Within TASK, Hf2NbSe2Te4 (space group P3m1) (ε_biax = +3% in the (0001) plane) is found to have a density of states within about 0.2 eV of the Fermi level of 0.314 states/eV per atom. LaIrPdGe2 (space group P4/nmm) was studied in r²SCAN, where its mean Bader basin volume (La) equals 20.9 Å³, its mean Bader basin volume (Ir) equals 21.2 Å³, its mean Bader basin volume (Pd) equals 20.2 Å³ and its mean Bader basin volume (Ge) equals 16.3 Å³. Ca2CrO3Br (space group P4/nmm) was studied in HSE06+D3(BJ) (remark: not the ground state), where its volume equals 15 Å³ per atom. When LiF (phase not stated) is measured, the surface energy is 0.34 J/m² (78 K). Within r²SCAN, wurtzite lithium fluoride(10-13) surface (space group P6_3mc) is found to have a surface energy of 0.8 J/m². Within r²SCAN, Cs2NaIrF6 (space group R-3m) is found to have a field gradient's asymmetry (Na) of 0.00. CsBSe3 (space group Cc) was studied in r2SCAN+rVV10, where its mean electron mass equals 1.90 electron masses. Ba2CeBe2P4 (space group C2/m) was studied in r²SCAN, where its distance to the next valence band equals 0.26 eV. Within r2SCAN+rVV10 with HSE06 band edges, Br at the Se position (BrSe) in Ba3P2Se8 (space group P2_1/c) (4e site (0.12, 0.55, 0.15)) is found to have a zero phonon line (hole capture at charge 0) of 1.08 eV, a relaxation energy (hole capture at charge 0) of 0.71 eV, a mean phonon energy (hole capture at charge 0) of 15 meV, a lower bound on the Huang Rhys factor (hole capture at charge 0) of 48.2 and a classical barrier to nonradiative capture (hole capture at charge 0) of 0.05 eV. Within r2SCAN+rVV10, a-As31S27Se31Si11 (remark: a learned potential made the glass) is found to have a harmonic heat capacity (100 K) of 0.245 J/(g K), a harmonic heat capacity (150 K) of 0.306 J/(g K), a harmonic heat capacity (200 K) of 0.343 J/(g K), a harmonic heat capacity (250 K) of 0.365 J/(g K), a harmonic heat capacity (300 K) of 0.379 J/(g K) and a harmonic heat capacity (400 K) of 0.395 J/(g K). Mg on Ga's site in Ga27As26N (space group P1) (site 1a at 0.7 0.38 0.38) was studied in DD-RSH-CAM, where its transition level above valence band (0/-1) equals 0.02 eV and its transition level below conduction band (0/-1) equals 1.15 eV. As measured, Rb2Bi(IO3)5 (Aem2) has a volume of 17.37 Å³/atom (298 K, diffraction). Rb2Bi(IO3)5 (space group Aem2) was studied in r²SCAN, where its volume equals 18 Å³ per atom. Within r²SCAN, TiCoGa5 (space group P4/mmm) is found to have an electrons per atom (filled shells, Ga 4p) of 2.1 and a band centre from the Fermi level (filled shells, Ga 4p) of -4.50 eV. Within r²SCAN, Y3RhIr2In3 (space group P-62m) is found to have an energy of formation of -0.8 eV per atom. CuSnBi (space group F-43m) (3 GPa) was studied in r²SCAN (remark: without LO-TO splitting), where its top optical phonon equals 119 cm⁻¹. LiAuS (space group Fddd) (temperature: 300 K) was studied in r²SCAN, where its lattice thermal conductivity equals 1.7 W/(m K), its isotopically pure lattice thermal conductivity equals 1.7 W/(m K), its lattice thermal conductivity in 100 nm grains equals 1.4 W/(m K), its lattice thermal diffusivity equals 0.86 mm²/s, its isochoric heat capacity equals 1.98 MJ/(m³ K) and its heat capacity weighted anharmonic linewidth percent of frequency equals 5.1. TaNSe (space group R-3m) was studied in r2SCAN+rVV10, where its states at Fermi level with spin-orbit coupling equals 0.05 per eV per atom.